Computed values

[r²SCAN] Sb₃Co/a-HfO₂ stack (remark: a learned potential made the glass; this method failed a lab check: effective work function on HfO₂): effective work function = 4.653 eV
[r2SCAN+U] monoclinic CuMnP₂O₈ (P2₁/m): formation energy = -2.0 eV per atom
[r2SCAN+U] La2CoPtO6 (P21/c): density = 8.25 g/cm³, energy above competing phases = -36 meV/atom
[r2SCAN+D3(BJ)+SOC] trigonal Ti₂As (P31m), substitutional Mo on the Ti site (11-fold site), on 1 of 18 sublattice sites: density of states within about 0.4 eV of the Fermi level = 0.790 states/eV per atom
[r2SCAN+U] tetragonal PuYO₄ (P4/mmm): sizes of spin moments (with spin-orbit coupling, Pu) = 2.77 μB, net spin moment (with spin-orbit coupling) = 2.86 μB per formula unit
[r²SCAN] tetragonal AuRuY₂ (P4/mmm), neutral Au monovacancy, Au-rich growth conditions: unrelaxed formation energy = 1.71 eV, change of net moment = 0.0 μB
[r²SCAN] CaCrO4 (I41/a): vibrational free energy (50 K) = 74 meV/atom, vibrational free energy (100 K) = 73 meV/atom, vibrational free energy (200 K) = 64 meV/atom, vibrational free energy (298 K) = 47 meV/atom, vibrational free energy (600 K) = -37 meV/atom, vibrational free energy (1000 K) = -204 meV/atom
[r²SCAN] hexagonal AuPt (P6₃/mmc): lattice constant a = 2.810 Å, lattice constant c = 9.559 Å, density = 19.92 g/cm³, mean distance to the nearest neighbour = 2.810 Å
[r2SCAN+rVV10] rock salt indium(II) telluride, (210) face: surface energy = 0.5 J/m²
[r2SCAN+rVV10] rhombohedral GaGeSb (R3̄m): states at the Fermi level per eV per atom of its element (Ga 4s) = 0.002, states at the Fermi level per eV per atom of its element (Ga 4p) = 0.025, states at the Fermi level per eV per atom of its element (Ge 4s) = 0.024, states at the Fermi level per eV per atom of its element (Ge 4p) = 0.055, states at the Fermi level per eV per atom of its element (Sb 5s) = 0.004, states at the Fermi level per eV per atom of its element (Sb 5p) = 0.068
[GGA-PBEsol] MgCrO4 (Cmcm): lowest optical phonon at the zone centre (negative if imaginary) = 124.7 cm⁻¹, mean lattice thermal conductivity at 300 K = 8.114 W/(m K), mean lattice thermal conductivity at 300 K with a single isotope of each element = 8.181 W/(m K)
[r²SCAN] orthorhombic ScLa₂BaO₅ (Immm): net magnetic moment = 0.1 μB per atom
[r²SCAN] rhombohedral Y₂ZnGeO₆ (R3̄): volume = 11 Å³ per atom
[r²SCAN] tetragonal Pd₅Sr₂As₂ (P4/mmm): field gradient Vzz (As) = 11.7 ×10²¹ V/m², field gradient's asymmetry (As) = 0.00, quadrupole coupling size (As) = 88.0 MHz, highest NQR line (As) = 44.0 MHz
[r2SCAN+rVV10] orthorhombic PdTl₂Se₂ (Pbam), (100) face, Se termination above Tl: tensile surface stress averaged over directions = 0.7 N/m
[r2SCAN+rVV10] melt-quenched amorphous SnZrOx (Sn:Zr = 73:27) (remark: a learned potential made the glass): Cahill-Pohl minimum thermal conductivity at 300 K = 0.98 W/(m K), Cahill-Pohl minimum thermal conductivity at high temperature = 1.1 W/(m K), longitudinal speed of sound = 5.43 km/s, transverse speed of sound = 2.84 km/s
[r²SCAN] orthorhombic GaIn₂Ti₃ (Cmmm): nearest neighbours (In–Ga) = 2.88 Å, nearest neighbours (Ti–Ti) = 2.88 Å
[r2SCAN+D4] TiGeTe4 (P2/m): barrier to sliding = 1.58 meV/Å², barrier to sliding, at the harder gap if there are two = 1.58 meV/Å²
[HSE] monoclinic C₁₅H₁₀BrNO₂ (Cc): calculated band gap = 3.8 eV
[r²SCAN] alpha-trilithium borate, T/K = 600: lattice thermal conductivity = 3.8 W/(m K), isotopically pure lattice thermal conductivity = 3.9 W/(m K), lattice thermal conductivity in 100 nm grains = 3.4 W/(m K), lattice thermal diffusivity = 0.92 mm²/s, isochoric heat capacity = 4.14 MJ/(m³ K), heat capacity weighted anharmonic linewidth percent of frequency = 6.1
[r2SCAN0+SOC] monoclinic tungstia (P2₁/c), +1% [010] uniaxial strain: volume = 13 Å³ per atom [measured: unstrained WO3 (P21/c): volume 13.24 Å³/atom (diffraction)]
[HSE] trigonal Ti₂Ta₄C₃ (P31m): lowest optical phonon at the zone centre (negative if imaginary) = 137.5 cm⁻¹
[r2SCAN with HSE06 band edges] cubic CoP₃ (cobalt triphosphide) (Im3̄), substitutional S on the P site, in the growth limit that most favours this defect (remark: further charges may be stable): formation energy with Fermi level in mid gap = 0.96 eV
[r2SCAN+U] trigonal Co₃La₂BaO₉ (P3̄): field gradient Vzz (Ba) = 8.15 ×10²¹ V/m², field gradient's asymmetry (Ba) = 0.02, quadrupole coupling size (Ba) = 46.5 MHz, highest NQR line (Ba) = 23.2 MHz, field gradient Vzz (La) = -1.96 ×10²¹ V/m², field gradient's asymmetry (La) = 0.54
[GGA-PBEsol] hexagonal AlRhZr (P6̄2m): density of states within about 0.2 eV of the Fermi level = 0.611 states/eV per atom
[HSEsol] rhombohedral CuNO₃ (cuprous nitrate) (R3̄c): calculated band gap = 1.9 eV
[r2SCAN+rVV10] monolayer Bi2Se3 on VS2: unrelaxed work of separation = 0.273 J/m², spacing = 3.243 Å, work function of the contact = 5.662 eV
[AM05] tetragonal Co₂CrGe (P4/mmm), (110)-plane biaxial strain: +1.6%: net magnetic moment = 1.0 μB per atom
[r2SCAN+U] monoclinic Al₂MnCuBa₂F₁₄ (C2/c): field gradient Vzz (Al) = -0.94 ×10²¹ V/m², field gradient's asymmetry (Al) = 0.65, quadrupole coupling size (Al) = 3.33 MHz, highest NQR line (Al) = 0.933 MHz
[r2SCAN+rVV10] Pm-3m TaIr3(110) on P63/mmc BN(0001) (remark: this method failed a lab check: work of separation): work of separation = 0.818 J/m²
[r²SCAN] Sc4MgPdAu9 (I4): resistivity at 300 K of a square wire 8 nm wide in r2SCAN = 33.0 μΩ cm
[r2SCAN+rVV10] monoclinic C₁₄H₈I₂ (C2/c): field gradient Vzz (I) = 111 ×10²¹ V/m², field gradient's asymmetry (I) = 0.15, quadrupole coupling size (I) = 1853 MHz, highest NQR line (I) = 553 MHz